orthorhombic YCuSe$_2$ [Pnma, no. 62]; PET-OMat-S (machine-learned potential); mean atomic volume: 24 A^3/atom
Ba3SrNb2O9 [P-3m1]; MACE-MPA-0 (machine-learned potential); mean atomic volume: 16 A^3/atom [lab value: Ba3SrNb2O9 (P63/mmc): volume = 16.33 Å³/atom (diffraction)]